With r2SCAN, corrected for spin-orbit coupling, we obtain for zinc-blende InSb [F-43m] a formation enthalpy of -0.3 eV atom⁻¹. Experiment gives it a formation enthalpy of -30.5 kJ/mol (298.15 K).
With r²SCAN, we obtain for CrB-type CaSi [Cmcm] a formation enthalpy of -0.6 eV atom⁻¹. In experiments on it, the formation enthalpy is -99.21 kJ/mol, or -0.5141 eV/atom (powder, 298 K, Knudsen effusion mass spectrometry and microbalance).